formula, space group, method, remark, result, experimental value
Pr6Fe13Pb, I4/mcm, r2SCAN meta-GGA, -, volume 19.9 Å³/atom, volume 19.35 Å³/atom (diffraction)
Y2PdCu, "P21/m, no. 11", r2SCAN meta-GGA, -, Drude plasma frequency 3.75 eV; Fermi velocity v_F (rms) 4.71 ×10⁵ m/s; product of electrical resistivity ρ and carrier mean free path λ 17.6 ×10⁻¹⁶ Ω m²; minimum unscreened plasma frequency 2.98 eV; maximum Drude plasma frequency 4.25 eV; resistivity × MFP along the best axis 14.1 ×10⁻¹⁶ Ω m², -
BaNiNpS3, "Cmcm, no. 63", r2SCAN meta-GGA, "may be too low, without LO-TO splitting", upper limit of the phonon spectrum 325 cm⁻¹, -
Pt2Si/β-Ga2O3 (100) Schottky contact, -, r2SCAN meta-GGA, -, interface energy 0.40 J m-2, -